compound	space group	system	functional	calculated VBM–CBM gap [eV]	observed
Bi1 Ca1 Li1	Pnma	-	HSE06	1.08	-
Cs2SeF6	Fm-3m	-	HSE06	5.73	-
B3 ZnO	-	(111) in-plane biaxial strain of -3%, no out-of-plane cell relaxation	PBE	0.78	unstrained ZnO (zinc blende, F-43m): band gap = 3.27 eV
Ag2AlInTe4	I-4	-	HSE06@PBE	1.41	-
rock-salt ScP	Fm-3m	at 8 GPa	PBE	0.00	ScP (Fm-3m) at ambient pressure: band gap = 1.1 eV (p to d gap)
H3 V2 Zr1	P4/nmm	-	r2SCAN	0.00	-
F3 I1 Rb4	Pm3̄m	-	HSE06@PBE	5.50	-
C	Fd3̄m	+1.6% [001] uniaxial strain	PBE0	5.80	unstrained C (diamond, Fd-3m): band gap = 5.5 eV (bulk)
half-Heusler LiZnAs	F4̄3m	-	r2SCANh	1.72	band gap = 1.5 eV (direct)
ordered Hg₀.₇₅Zn₀.₂₅Br	P1̄	-	HSE06	2.42	-
Ni3 O6 Te1	Pc	-	r2SCAN	1.38	Ni3 O6 Te1 (R3): optical gap = 2.6 eV (roughly, the onset of strong interband transitions, at 4.2 and 300 K, from optical transmittance, on a single crystal)
Zn2SSe	P-4m2	+3% biaxial strain in the (001) plane	PBE0@PBE	3.30	-
Zr6NbN7	R-3m	-	BLYP	0.00	-
Br1 F5 Rb2 Si1	I4mm	-	DD-r2SCANH with spin-orbit coupling	8.74	-
BiScB2S6	R-3	-	HSE06	2.13	-
Ca1 O1	-	+1.6% [111] uniaxial strain	rev-vdW-DF2	3.65	unstrained Ca1 O1 (Fm-3m): band gap = 7.0 eV
B1 O5 Sc1 Si1	C2/c	-	HSE06	6.08	-
Al1 La1 Pb1 S4	P2₁	-	HSE06	3.44	-
Ag1 Ga1 S4 Si1	I4̄	-	HSE06	3.44	-
Ge1 Mo1 Ti1	R3m	-	PBE	0.00	-
Co6 Ge3 Si3 Ti1	P3m1	-	rSCAN	0.00	-
In1 P1	-	-	HSE06@PBE	1.32	band gap = 1.35 eV (sphalerite, at Γ)
Ge1 Pd1 S3	Pmma	-	HSE06+D3	1.82	-
Al1 Tc3	P4/mmm	-	r2SCAN	0.00	-
F3 Mg1 Na1	I4/mcm	-	HSE06	8.86	-
Ca1 Ga1 H1 Si1	P3m1	-1.5% isotropic strain within the (0001) plane	GW (G0W0@PBE)	0.72	-
Li4 O5 U1	I4/m	NSP calculation	r2SCAN	2.36	-
Rb2 Sn1 Te5	I4/mcm	-	HSE06	1.11	-
Cu2 Hf1 P2 (0001)	P3̄m1	thickness t = 12.1 Å	LDA	0.00	-
Ag2 K4 Te3	Cmcm	-	HSE06	2.70	-
1H-CaAlSi	-	-	r2SCAN+rVV10	0.00	band gap = 0 eV (a metal, no gap)
wurtzite AgBr	-	-	PBEsol	0.91	AgBr (Fm-3m): band gap = 2.68 eV